When Ba4SrMgN2Bi2 (space group Cmmm) is calculated with AM05, the volume is 30 Å³ per atom.
When trigonal Cd4BeMgSe6 (space group P3m1, No. 156) is calculated with SevenNet-0 (machine-learned potential), the volume is 27 Å³ per atom.
We ran SevenNet-l3i5 (machine-learned potential) on cubic LiSbF6 (space group Fm-3m, No. 225) and found that its volume is 16 Å³ per atom.
When monoclinic Cu2Nb3Ti2 (space group C2/m, No. 12) is calculated with DFT (r2SCAN), the volume is 16 Å³ per atom.
When chalcopyrite CuBSe2 (space group I-42d) is calculated with MS-PBEl, the volume is 17 Å³ per atom.
When tetragonal NiBi2O6 (space group P42/mnm, No. 136) is calculated with r2SCAN+rVV10, the volume is 12 Å³ per atom.
When hexagonal HfCl3 (space group P63/mcm, No. 193) is calculated with r2SCAN+rVV10, the volume is 26 Å³ per atom.
When trigonal MoTiP2 (space group P-3m1, No. 164) is calculated with DFT (r2SCAN), the volume is 15 Å³ per atom.
We ran DFT (r2SCAN) on Al7As5Sb2 (space group R3m) (at 1.5 GPa) and found that its volume is 24 Å³ per atom.
We ran DFT (r2SCAN) on orthorhombic Zn3Pt2La3 (space group Cmcm, No. 63) and found that its volume is 24 Å³ per atom.
When rhombohedral CrAs2Se6 (space group R3, No. 146) is calculated with r2SCAN+rVV10, the volume is 26 Å³ per atom.
When Ca5Y3S8 (space group R-3m) is calculated with DFT (r2SCAN), the volume is 22 Å³ per atom.
When tetragonal PdZr2Si2 (space group P4/mbm, No. 127) is calculated with mBEEF, the volume is 17 Å³ per atom.
We ran r2SCAN+rVV10 on monoclinic fergusonite-type NbHoO4 and found that its volume is 12 Å³ per atom.
We ran SevenNet-0 (machine-learned potential) on hexagonal AlNiY (space group P-62m, No. 189) and found that its volume is 18 Å³ per atom.
When monoclinic SnZrO4 (space group C2/c, No. 15) is calculated with DFT (PBEsol), the volume is 11 Å³ per atom.
When monoclinic Pd4LuLaBa2P4 (space group C2/m, No. 12) is calculated with DFT (r2SCAN), the volume is 22 Å³ per atom.
We ran rVV10 on C18H8N4S2 (space group C2/m) (at 1 GPa) (remark: doubtful: the cell isn't fully relaxed) and found that its volume is 10 Å³ per atom.
When CoZn3 (space group P63/mmc) is calculated with DFT (r2SCAN), the volume is 13 Å³ per atom.
Experiment gives LaBr3 (P63/m) a volume of 30.98 Å³/atom (diffraction). When hexagonal LaBr3 (space group P63/m, No. 176) is calculated with DFT (PBEsol), the volume is 30 Å³ per atom.
When rhombohedral ScBiSbInO6 (space group R3, No. 146) (at 6 GPa) is calculated with DFT (r2SCAN), the volume is 13 Å³ per atom.
When tetragonal Ga4As2BiP (space group I-4, No. 82) (+0.8% (110) biaxial strain) is calculated with DFT (r2SCAN), the volume is 24 Å³ per atom.
When monoclinic Ir4Rh3Co (space group C2/m, No. 12) is calculated with DFT (r2SCAN), the volume is 14 Å³ per atom.
We ran DFT (r2SCAN) on ZrAuIn (space group F-43m) and found that its volume is 23 Å³ per atom.